[experimental] Na2CdPb (F-43m, 16 atoms per cell, diffraction): unit cell volume = 403.6 Å³
[experimental] LuRe2 (MgZn2 type (C14), P63/mmc, 12 atoms per cell): unit cell volume = 214.9 Å³
[experimental] CeRu4B4 (I41/acd, Z = 8, X-ray diffraction): unit cell volume = 841.6 Å³
[experimental] La (β (fcc), Fm-3m, 4 atoms per cell, X-ray diffraction): unit cell volume = 148.4 Å³
[experimental] In4SnSe4 (Pa-3, Z = 8): unit cell volume = 2044 Å³
[experimental] CaCu3Ti4O12 (Im-3, Z = 2, ceramic): unit cell volume = 403.7 Å³
[experimental] NaMnH2C3O7 (P21/c, Z = 4, 130 K, diffraction): unit cell volume = 660.6 Å³
[experimental] PbMoO4 (scheelite, I41/a, Z = 4, 298 K): unit cell volume = 358.4 Å³
[experimental] Be3Sc2Si6O18 (bazzite, P6/mcc, 58 atoms per cell, synthetic): unit cell volume = 724.2 Å³
[experimental] Th5Sn4 (P63/mcm, 18 atoms per cell, diffraction): unit cell volume = 519 Å³
[experimental] AgBr (Fm-3m, Z = 4): unit cell volume = 191.1 Å³
[experimental] ThP (Fm-3m, Z = 4): unit cell volume = 198.5 Å³